Calculated properties

According to r²SCAN+rVV10, HgAl<sub>2</sub>Se<sub>4</sub> [Fd-3m] has a net magnetization of 0.00 μB/atom.
According to r²SCAN+rVV10, V<sub>3</sub>RhH [Ama2] has a mass density of 7.67 g cm⁻³, an energy above the lowest-energy combination of other phases of 49 meV/atom, a cohesive energy of the solid of 4.87 eV per atom and a DOS at the Fermi level of 0.79 per eV per atom.
At the r²SCAN level, liberite (Li<sub>2</sub>BeSiO<sub>4</sub>) shows a net magnetization of 0.00 μB/atom.
According to PBE+D3(BJ), a 2D sheet of tetragonal SnO (2L) has an energy of cleavage of 0.57 J/m2.
According to r²SCAN, Ac<sub>3</sub>Ir [R-3m] has a mass density of 8.88 g cm⁻³, an energy above the lowest-energy combination of other phases of 77 meV/atom, a cohesive energy of the solid of 4.85 eV per atom and a DOS at the Fermi level of 0.82 per eV per atom.
At the HSE level, LiSrN [P42/mmc] shows a calculated min. direct gap of 1.77 eV.
At the GGA-PBE level, Hf<sub>2</sub>Ir<sub>2</sub>Bi [P4/mbm] shows a net magnetization of 0.00 μB/atom.
According to r²SCAN+rVV10, NaAgAl2Cl8 [I-4] has an energy above the lowest-energy combination of other phases of 18 meV/atom.
According to GGA-PBE, LiCaBi [Pnma] has a mass density of 5.37 g cm⁻³ and a cohesive energy of the solid of 2.84 eV per atom.
At the GGA-PBE level, CrB [Cmcm] shows a mass density of 6.25 g cm⁻³, an energy above the lowest-energy combination of other phases of 10 meV/atom, a cohesive energy of the solid of 5.71 eV per atom and a DOS at the Fermi level of 0.69 per eV per atom. As measured, it has a density of 6.05 g/cm³ (orthorhombic (ξ), pycnometry).
According to r²SCAN+U, Ni<sub>3</sub>MoO<sub>6</sub> [C2] has a mass density of 5.54 g cm⁻³.
At the r²SCAN level, BaFeO3 [P63mc] shows a heat of formation of -2.24 eV per atom.
At the GGA-PBEsol level, ordered Mg<sub>0.5</sub>Zn<sub>0.5</sub>Te [P3m1] shows a static relative permittivity of 9.7.
According to GGA-PBE, Rb<sub>4</sub>Au<sub>7</sub>Sn<sub>2</sub> [R-3m] has a net magnetization of 0.00 μB/atom.
According to the learned potential PET-MAD, at its own relaxed structure and not DFT's, ThNbB<sub>4</sub> [P6/mmm] has a V<sub>0</sub> (MLIP-relaxed structure) of 11.06 Å³ per atom, a MLIP formation energy (MLIP-relaxed structures) of -0.688 eV per atom and a ML-potential decomposition energy (negative if stable, all structures relaxed with the same potential) of 10 meV/atom.
At the PBE0@PBE level, the wurtzite ZnO(10-10) surface [P6<sub>3</sub>mc] (11.4-Å-thick slab) shows a calculated E<sub>g</sub>^dir of 3.228 eV. As measured, bulk ZnO (wurtzite, P63mc) has a band gap of 3.2 eV.
At the revPBE level, W<sub>3</sub>Ru [Pm-3m] shows a mean atomic volume of 15.9 Å³ per atom.
At the rev-vdW-DF2 level, alpha-SnS shows an energy per unit area required to peel a layer from the bulk of 31.0 meV Å⁻².
According to r²SCAN+D4, LiH<sub>2</sub>PO<sub>4</sub> [P2/c] has a mean atomic volume of 9.4 Å³ per atom. Experiment gives LiH2PO4 (Pna21) a volume of 10.29 Å³/atom (diffraction).
According to r²SCAN+rVV10, Cs2Zn3S4 [Ibam] has a heat of formation of -1.19 eV per atom.
According to r²SCAN, BaB<sub>6</sub>O<sub>10</sub> [P2<sub>1</sub>] has a mass density of 4.19 g cm⁻³, an energy above the lowest-energy combination of other phases of 21 meV/atom and a cohesive energy of the solid of 6.69 eV per atom.
According to r²SCAN+rVV10, a sheet of Mo2SSe3 [Pmn21] (1 layer) has a calculated E<sub>g</sub>^dir of 1.620 eV.
According to r²SCAN, the Bi<sub>Zn</sub> defect (site 5 of 7) in Zn<sub>7</sub>S<sub>4</sub>Se<sub>2</sub>Te [R3m] (site fraction 1/21) has a cell parameter a of 3.965 Å, a c lattice constant of 68.51 Å, an average nearest-neighbor distance at the 4-coordinate dopant site of 2.871 Å and a ΔV/V (per-atom volumes) of 2.388 %.
According to PET-OMAD-S+D3(BJ) (machine-learned potential), C [Fd-3m] (+1% equibiaxial strain in (001)) has a ΔE vs. the undeformed cell of 3.591 meV/atom and an average in-plane stress (σ<sub>xx</sub> + σ<sub>yy</sub>)/2 (tensile > 0) of 10.35 GPa.